First-principles data

crystal	symmetry	case	measured	theory	remark	result
CdZn4Se5	R3m, no. 160	-0.75% (0001) biaxial strain	-	vdW-DF2	-	total energy per atom referenced to zero strain 1.125 meV atom⁻¹; avg. in-plane stress (+ = tension) -0.677 GPa
Ti3SnO8	Immm, no. 71	negative charge carriers (e⁻)	-	r2SCAN + spin-orbit coupling	-	thermopower at 600 K for a doping level of 1e+18 cm⁻³ -684 μV/K; thermopower at 600 K for a doping level of 1e+19 cm⁻³ -486 μV/K; thermopower at 600 K for a doping level of 1e+20 cm⁻³ -295 μV/K; thermopower at 600 K for a doping level of 1e+21 cm⁻³ -134 μV/K
CsTlAl2Cl8	R-3, no. 148	-	-	r2SCAN+rVV10	-	effective hole mass parallel to the ab plane 3.9 m_0; m*_h,∥c 48 m_0
corundum (Al2O3)	-	complex formed by H in an interstitial position and a Cl-for-O substitution	-	PBE0	at or just beyond a band edge in HSE06	ε(0/2-) − E_v 8.59 eV; E_c − ε(0/2-) 0.26 eV
Sc3Hf2ZrN6 (010)	C2/m, no. 12	d_slab = 4.8 Å	-	optB88-vdW	doubtful: it includes the strain energy of another functional's geometry	E_surf 3.40 J/m2
β-HgS	F-43m	-1% uniaxial strain along [001]	unstrained HgS (F-43m): volume 25.05 Å³/atom (diffraction)	optPBE-vdW	-	V/N 27.4 Å³/atom
La4Bi2Sb	I-42d	-	-	r2SCAN+rVV10	-	G 28.4 GPa; E 71.6 GPa; Poisson's ratio 0.26; density 7.73 g/cm^3; B 49.9 GPa; universal elastic anisotropy index 0.36
ScAg2Cd	Fm-3m	-	-	r2SCAN	-	G 28 GPa; E 77 GPa